First-principles data

Crystal & Space group & System & expt. & Functional & Volume per atom [Å3/atom] \\
\hline
Zr5Tl6C4 & P-3m1 & - & - & DFT-r2SCAN & 19.7 \\
tetragonal molybdenum dioxide & - & +1.5% biaxial strain parallel to (110) & unstrained MoO2 (P42/mnm): volume = 11.02 Å³/atom (diffraction) & DFT-r2SCAN & 11.7 \\
Ca6La3AlGa2N3 & C2/m & - & - & DFT-HSE06 & 24.3 \\
ZrTaW2Si2 & Fmm2 & - & - & r²SCAN+SOC & 15.8 \\